GaFe4V3 [Im-3m, cubic] by r²SCAN → volume per atom 12.7 Å3/atom
Ga2AgLa5 [I4/mcm, tetragonal] by r²SCAN → principal EFG component Vzz at the Ag site -4.05 ×10²¹ V/m², asymmetry parameter η of the Ag EFG tensor 0.00, principal EFG component Vzz at the Ga site 1.49 ×10²¹ V/m², asymmetry parameter η of the Ga EFG tensor 0.29, absolute value of the nuclear quadrupole coupling constant of gallium 6.14 MHz, highest ν_NQR(Ga) 3.11 MHz
Fe2Rh6Pt [C2/m] by r2SCAN with spin–orbit coupling → MAE density 0.090 MJ/m³, MAE 0.035 meV per magnetic atom
Al2YbSi2O8 [P-3c1, trigonal] by HSE → calculated minimum direct band gap 2.36 eV, calculated fundamental gap including spin–orbit effects 1.69 eV, calculated smallest direct gap including spin–orbit coupling (SOC) 1.69 eV
Sr3Li4Si2N6 [C2/m, monoclinic] by an estimate of Ce³⁺'s light (PBEsol ΔSCF and a learned potential's force constants, scaled to measurement) → estimated Ce³⁺ 5d→4f emission energy 2.14 eV
ZnMnY2C [P4/mmm, tetragonal] by r²SCAN → average partial charge on yttrium by Bader partitioning 1.64 e, average partial charge on manganese by Bader partitioning 0.21 e, average partial charge on zinc by Bader partitioning -1.44 e, average partial charge on carbon by Bader partitioning -2.04 e
RhFeTi6 [I4/mmm, tetragonal] by r²SCAN → L* value 80, CIE a* 1, CIELAB yellow-blue coordinate b* 4, CIELAB chroma C* 4
ZnNa2Br4 [Cmmm, orthorhombic] by HSE → volume per atom 28.7 Å3/atom; vs expt.: ZnNa2Br4 (Pnma): volume 29.81 Å³/atom (diffraction)